Calculated properties

DFT (PBEsol) predicts that V$_{2}$AlC (space group R$\bar{3}$m) has an ab-plane ρ × λ of 10.85 10⁻¹⁶ Ω m², a ρλ product along [001] of 10.89 10⁻¹⁶ Ω m², a ν (Hill average) of 0.313, an aggregate compressional wave velocity V$_{P}$ of 7.473 km s⁻¹, a speed of sound (shear waves, polycrystal) of 3.900 km s⁻¹ and a Debye temperature (elastic) of 568.7 K. As measured, V2AlC (211 MAX phase, P63/mmc) has a Poisson's ratio of 0.2. As measured, V2AlC (P63/mmc) has a longitudinal speed of sound of 7.989 km/s (polycrystal, ultrasonic speeds of sound), a transverse speed of sound of 4.913 km/s (polycrystal, ultrasonic speeds of sound) and a Debye temperature of 658 K (polycrystal, calorimetric, low-temperature heat capacity).
r2SCAN meta-GGA gives TiCoAl (space group I4mm) an ab-plane ρ × λ of 12.40 10⁻¹⁶ Ω m² and a ρλ product along [001] of 14.45 10⁻¹⁶ Ω m².
DFT (PBEsol) predicts that LaRu$_{2}$Ga$_{3}$ (space group P6/mmm) has an ab-plane ρ × λ of 19.78 10⁻¹⁶ Ω m², a ρλ product along [001] of 8.332 10⁻¹⁶ Ω m², a ν (Hill average) of 0.329, an aggregate compressional wave velocity V$_{P}$ of 4.811 km s⁻¹, a speed of sound (shear waves, polycrystal) of 2.430 km s⁻¹ and a Debye temperature (elastic) of 312.5 K.
DFT (PBEsol) predicts that BaAuGa$_{3}$ (space group I4mm) has an ab-plane ρ × λ of 11.52 10⁻¹⁶ Ω m², a ρλ product along [001] of 21.11 10⁻¹⁶ Ω m², a ν (Hill average) of 0.288, an aggregate compressional wave velocity V$_{P}$ of 3.618 km s⁻¹, a speed of sound (shear waves, polycrystal) of 1.975 km s⁻¹ and a Debye temperature (elastic) of 234.1 K.
r2SCAN+D3(BJ) gives SrN2 (space group I4/mmm) an ab-plane ρ × λ of 14.94 10⁻¹⁶ Ω m² and a ρλ product along [001] of 7.177 10⁻¹⁶ Ω m².
DFT (PBEsol) gives TiIrRhIn (space group I$\bar{4}$m2) an ab-plane ρ × λ of 69.30 10⁻¹⁶ Ω m², a ρλ product along [001] of 5.841 10⁻¹⁶ Ω m², a ν (Hill average) of 0.315, an aggregate compressional wave velocity V$_{P}$ of 5.220 km s⁻¹, a speed of sound (shear waves, polycrystal) of 2.712 km s⁻¹ and a Debye temperature (elastic) of 363.7 K.
DFT (PBEsol) predicts that Ta$_{2}$SiC (space group R$\bar{3}$m) has an ab-plane ρ × λ of 6.817 10⁻¹⁶ Ω m² and a ρλ product along [001] of 8.492 10⁻¹⁶ Ω m².
r2SCAN meta-GGA predicts that MgHf$_{2}$Sn (space group P4/mmm) has an ab-plane ρ × λ of 10.08 10⁻¹⁶ Ω m² and a ρλ product along [001] of 13.98 10⁻¹⁶ Ω m².
r2SCAN meta-GGA gives Sc$_{2}$AsTe (space group R3m) an ab-plane ρ × λ of 16.16 10⁻¹⁶ Ω m² and a ρλ product along [001] of 71.16 10⁻¹⁶ Ω m².
DFT (PBEsol) predicts that YAg2Si2 (space group I4/mmm) has an ab-plane ρ × λ of 21.12 10⁻¹⁶ Ω m², a ρλ product along [001] of 21.32 10⁻¹⁶ Ω m², a ν (Hill average) of 0.274, an aggregate compressional wave velocity V$_{P}$ of 5.376 km s⁻¹, a speed of sound (shear waves, polycrystal) of 2.999 km s⁻¹ and a Debye temperature (elastic) of 380.3 K.
r2SCAN meta-GGA predicts that V2AuCu (space group P4mm) has an ab-plane ρ × λ of 7.063 10⁻¹⁶ Ω m² and a ρλ product along [001] of 12.30 10⁻¹⁶ Ω m².